Simulation summary

compound, space group, case, method, static dielectric constant κ, expt.
KInO₂, "P6₃/mmc, hexagonal", +1% biaxial strain parallel to (112̄0), N12, 11, -
AuSbS₂, "P1̄, triclinic", -, r2SCAN, 15, -
cesium magnesium hexacyanoferrate(II) (Cs₂MgFe(CN)₆), "Fm3̄m, cubic", -, r2SCAN, 8, -
Rb₃AuPb₄, "Pmmn, orthorhombic", -, r2SCAN, 16, -
calcium diphosphate (Ca₂P₂O₇), "C2/m, monoclinic", -, r2SCAN, 7, "Ca2P2O7 (α, P21/c): static permittivity = 7.8 (ceramic, microwave frequency)"
neodymium dititanate (Nd₂Ti₂O₇), "P2₁, monoclinic", -, r2SCAN, 37, "static permittivity = 36 (ceramic, microwave frequency)"
GaOF, "P4₁2₁2, tetragonal", -, r2SCAN, 8, -
basic copper iodate (Cu(IO₃)(OH)), "Pnma, orthorhombic", -, r2SCAN+rVV10 and HSE06, 9, -
ordered Rb₁.₅K₀.₅Po, "P4̄m2, tetragonal", -, r2SCAN+D3(BJ)-ATM, 6, -
PbCd₃Se₂S₂, "C2, monoclinic", +3% shear deformation between [001] and [010], PBEsol, 12, -
lanthanum fluoride (LaF₃), "Pmmn, orthorhombic", -, r2SCAN, 21, "LaF3 (hexagonal, P-3c1): static permittivity = 13"
AgBS2, I-42d, -, r2SCAN, 9, -
ZnRhF6, R-3, -, PBEsol+U, 7, -
Ra₂MgCaSe₄, "P2/m, monoclinic", in the Ba₂MgCaSe₄ lattice, PBEsol, 15, -
cubic aluminum phosphide, -, -, r2SCAN, 9, "static permittivity = 9.8 (zincblende, 298 K)"
malayaite (CaSnSiO₅), -, -, revPBE+D3, 21, "static permittivity = 11.4 (polycrystal, microwave dielectric measurement)"
SrSnOSe, "Pnma, orthorhombic", -, r2SCAN and r2SCAN+rVV10, 14, -
Mg₃TeSe₂, "Cc, monoclinic", -, r2SCAN and r2SCAN+rVV10, 7, -
BaAl2O4, P6322, +5.4% shear strain between [1-100] and [0001], r2SCAN, 11, -
Bi₂In₂S₅O, "P1, triclinic", -0.75% biaxial strain parallel to (010), r2SCAN, 40, -
Ba₂BiTaO₆, "C2/m, monoclinic", -, PBEsol, 79, -
bismuth magnesium titanate (Bi₂MgTiO₆), "R3, rhombohedral", -, r2SCAN, 41, -
ordered Ba₀.₅Sr₀.₅Al₂O₄, "Imm2, orthorhombic", -, r2SCAN, 10, -
RhSeF, "P3m1, trigonal", -, r2SCAN and r2SCAN+rVV10, 15, -